DFT results

Si₂As₂O₇ in Fdd2
functional: r²SCAN
calculated minimum direct band gap: 5.48 eV

SnPd₂BaS₄ in C2
functional: HSE06
calculated minimum direct band gap: 1.62 eV
bandgap calculated with spin–orbit coupling (SOC): 1.14 eV
calculated lowest direct bandgap including spin-orbit interaction: 1.56 eV

K₃NaTe₂O₆ in P-3
functional: HSE06
calculated minimum direct band gap: 4.71 eV

C₁₅H₁₅F₃N₂O₂S in P-1
functional: r²SCAN+rVV10
calculated minimum direct band gap: 3.05 eV

Sr2Bi2O7 in Imma
functional: HSE06
calculated minimum direct band gap: 1.80 eV

RbCmS2 in P63/mmc
functional: HSE06
calculated minimum direct band gap: 3.12 eV
bandgap calculated with spin–orbit coupling (SOC): 2.97 eV

AgKGeF₆ in P321
functional: HSE06
calculated minimum direct band gap: 5.00 eV
bandgap calculated with spin–orbit coupling (SOC): 4.86 eV
volumetric mass density: 3.57 g/cm^3
formation energy with respect to competing phases: -12 meV atom⁻¹

ReCa₂Na₃O₆ in C2/m
functional: r²SCAN
calculated minimum direct band gap: 0.57 eV
bandgap calculated with spin–orbit coupling (SOC): 0.56 eV

SrCrN2 in Cmce
functional: HSE06
calculated minimum direct band gap: 1.31 eV

copper dibromide (CuBr₂) in C2/m
functional: r²SCAN+U+rVV10
calculated minimum direct band gap: 0.98 eV

Li2AgZnF8 in Cmmm
functional: HSE06
calculated minimum direct band gap: 1.24 eV

CsSeO₂F in P2₁/m
functional: HSE06
calculated minimum direct band gap: 4.91 eV
bandgap calculated with spin–orbit coupling (SOC): 4.91 eV

Er₂SrS₄ in Pnma
functional: HSE06
remark: 4f levels left out
calculated minimum direct band gap: 2.72 eV
lab value: band gap = 3.54 eV (orthorhombic)

CdCuSi₃As₅ in P1, spin-restricted
functional: r²SCAN+rVV10
calculated minimum direct band gap: 0.73 eV

Mo₂BiF₁₁ in Ibam
functional: r²SCAN+U
calculated minimum direct band gap: 2.58 eV
bandgap calculated with spin–orbit coupling (SOC): 2.54 eV

Ag5SiO4 in Pnnm
functional: HSE06
calculated minimum direct band gap: 1.79 eV
bandgap calculated with spin–orbit coupling (SOC): 1.52 eV

PuAgF₆ in R-3
functional: r²SCAN+U
calculated minimum direct band gap: 0.84 eV
bandgap calculated with spin–orbit coupling (SOC): 0.81 eV

C₆H₂₀Cl₄N₄ in C2/m
functional: HSE06
calculated minimum direct band gap: 5.35 eV
bandgap calculated with spin–orbit coupling (SOC): 5.19 eV

copper antimony ditelluride (CuSbTe₂) in Pnma
functional: HSE06
calculated minimum direct band gap: 1.06 eV
bandgap calculated with spin–orbit coupling (SOC): 0.63 eV
calculated lowest direct bandgap including spin-orbit interaction: 0.83 eV

cubic rubidium tetrahydridoborate in F-43m
functional: LAK
calculated minimum direct band gap: 6.32 eV

copper chromium thiophosphate (CuCrP₂S₆) in P2₁/c
functional: HSE06
calculated minimum direct band gap: 2.32 eV

K3TlSc2O6 in C2/m
functional: HSE06
calculated minimum direct band gap: 3.82 eV
bandgap calculated with spin–orbit coupling (SOC): 3.73 eV
calculated lowest direct bandgap including spin-orbit interaction: 3.81 eV

cobalt diphosphide (CoP₂) in P2₁/c
functional: HSEsol
calculated minimum direct band gap: 0.63 eV
lab value: band gap = 0.34 eV (powder, temperature dependence of resistivity)

Rb₃SbO₄ in I-42m
functional: r²SCAN+rVV10
calculated minimum direct band gap: 3.05 eV
bandgap calculated with spin–orbit coupling (SOC): 2.95 eV